Computed values

trigonal Th3Li2K2P4 (space group No. 156), element: K; PBEsol, harmonic; PBEsol first phonon gap edge ratio (upper/lower, 1 if gapless) 1.56; phonon zero-point energy (ZPE) with the PBEsol functional 36.3 meV per atom; phonon entropy at 298 K calculated with the PBEsol functional 363 J/(mol K); mean vibration frequency ⟨ω⟩ of potassium atoms with the PBEsol functional 80 cm^-1; PBEsol average force constant of potassium 17 N/m
triclinic NaF2 (space group No. 2); a learned potential, harmonic, on a structure that the potential relaxed and DFT didn't; upper-to-lower edge frequency ratio of the lowest phonon band gap (machine-learning potential, 1 if no gap) 2.25; vibrational zero-point energy calculated with a machine learning force field 42.4 meV per atom; vibrational entropy at 298 K from a machine-learning potential 94.8 J/(mol K)
cubic MoCr3 (space group No. 225); PET-OMAD-S (machine-learned potential); direction-averaged CLTE at 300 K 6.978 ppm/°C; Grüneisen parameter at 300 K 1.728; heat capacity at 300 K under constant pressure 90.76 J/(mol K); S at 298.15 K 98.12 J/(mol K)
trigonal ZnHgS2 (space group No. 156); PET-OMAD-S (machine-learned potential); softest optical mode frequency at q = 0 (negative if unstable) 40.01 cm^-1; direction-averaged CLTE at 300 K 4.136 ppm/°C; CTE perpendicular to c at 300 K 4.380 ppm/°C; c-axis coefficient of thermal expansion (CTE) at 300 K 3.648 ppm/°C; Grüneisen parameter at 300 K 0.460; heat capacity at 300 K under constant pressure 92.52 J/(mol K)
orthorhombic La2Sr2Sb3 (space group No. 43); PBEsol, quasi-harmonic to first order, at constant pressure, with the electrons' part, if any; heat capacity at constant pressure at 300 K by PBEsol 177.8 J/(mol K)
B1 LiBr; PET-OMAD-S (machine-learned potential); direction-averaged CLTE at 300 K 38.50 ppm/°C; Grüneisen parameter at 300 K 1.739; heat capacity at 300 K under constant pressure 49.96 J/(mol K); S at 298.15 K 72.46 J/(mol K); vs expt.: linear thermal expansion coefficient = 49.8 10⁻⁶/K (300 K), Grüneisen parameter = 1.94 (NaCl structure, from thermal data), heat capacity = 48.94 J/(mol K) (298.15 K), standard entropy = 74.3 J/(mol K) (298 K)
orthorhombic Ga13Sc5 (space group No. 65); PBEsol, harmonic, at constant volume; harmonic lattice specific heat at 298 K computed with the PBEsol functional 425 J/(mol K)
monoclinic YO3H3 (space group No. 4); r2SCAN+rVV10, harmonic; zero-point energy (r2SCAN) 168.1 meV per atom; entropy of lattice vibrations at 298 K at the r2SCAN level 96.6 J/(mol K); vs expt.: YO3H3 (P63/m): standard entropy = 99.19 J/(mol K) (298.15 K, low-temperature calorimetry)
Al (space group Fm-3m), at 12 GPa; PET-OMAD-S (machine-learned potential); direction-averaged CLTE at 300 K 11.59 ppm/°C; Grüneisen parameter at 300 K 1.727; heat capacity at 300 K under constant pressure 22.04 J/(mol K); S at 298.15 K 21.57 J/(mol K); vs expt.: Al (Fm-3m) at ambient pressure: Grüneisen parameter = 2.09 (standard conditions), standard entropy = 6.769 cal/(mol K) (298.1 K, low-temperature calorimetry); Al (fcc, Fm-3m) at ambient pressure: linear thermal expansion coefficient = 23.9 10⁻⁶/K (293 K), heat capacity = 24.2 J/(mol K) (273 to 373 K)
trigonal CoLi3F5 (space group No. 143); harmonic phonons (r2SCAN+U, with PBEsol+U's Born charges); first phononic bandgap edge ratio f_upper/f_lower from r2SCAN+U (1 when there is no gap) 1; phonon zero-point energy E_ZP from r2SCAN with a Hubbard U correction 56.3 meV per atom; vibrational entropy at 298 K (r2SCAN+U) 181.8 J/(mol K); r2SCAN+U harmonic constant-volume heat capacity at 298 K 185.4 J/(mol K)
tetragonal Ru2TbP2 (space group No. 139); PBEsol, quasi-harmonic to first order, at constant pressure, with the electrons' part, if any; heat capacity at constant pressure at 300 K by PBEsol 114.0 J/(mol K)
monoclinic NO3Cl (space group No. 4); PET-MAD, harmonic (on a structure that the potential relaxed and DFT didn't); upper-to-lower edge frequency ratio of the lowest phonon band gap (machine-learning potential, 1 if no gap) 1.11; vibrational zero-point energy calculated with a machine learning force field 86.7 meV per atom; vibrational entropy at 298 K from a machine-learning potential 144.0 J/(mol K); MLIP harmonic C_V(298 K) 86.0 J/(mol K)
tetragonal InPt2Ca2 (space group No. 127); PET-OMAD, quasi-harmonic to first order, at constant pressure (on a structure that the potential relaxed and DFT didn't); constant-pressure heat capacity at 300 K from a machine-learning potential 123.0 J/(mol K)
tetragonal PdRhLuGe2 (space group No. 119); PBEsol, quasi-harmonic to first order, at constant pressure, with the electrons' part, if any; heat capacity at constant pressure at 300 K by PBEsol 123.5 J/(mol K)
cubic Al4Sb3P (space group No. 215); DFT (PBE); direction-averaged CLTE at 300 K 4.782 ppm/°C; Grüneisen parameter at 300 K 0.592; heat capacity at 300 K under constant pressure 180.24 J/(mol K); S at 298.15 K 244.08 J/(mol K)
rhombohedral Ca4SiO6 (space group No. 167), element: Ca; r2SCAN, harmonic, at constant volume; harmonic phonon specific heat C_ph at 298 K using the r2SCAN functional 210 J/(mol K)